When MgSiO3 (Pbcn, Z = 8, 298 K, diffraction) is measured, the unit cell volume is 430.3 Å³, or 10.76 Å³ per atom.